| Formula | Symmetry | Functional | Result | measured |
|---|---|---|---|---|
| CaLaFeSnO6 | #7 | r²SCAN+U and HSE06 | frequency ω of the strongest infrared-active mode 288 cm⁻¹; integrated intensity of the strongest infrared absorption band 940 km/mol; infrared intensity sum 9362 km/mol; maximum polar-mode LO frequency ω_LO 693 cm⁻¹ | - |
| PdS2/PtS2 vdW heterojunction | - | r²SCAN+rVV10 with HSE06 band edges | electron barrier from PtS2 into PdS2 0.197 eV | - |
| M'-YTaO4 | #13 | r²SCAN | calculated band gap 4.59 eV | optical gap 5.1 eV (at an unstated temperature, from absorption and luminescence, on a powder) |
| CeNiGe | #194 | r²SCAN | logarithmic derivative of the magnetic moment with respect to volume 13.5; inverse volume compressibility 90.5 GPa | - |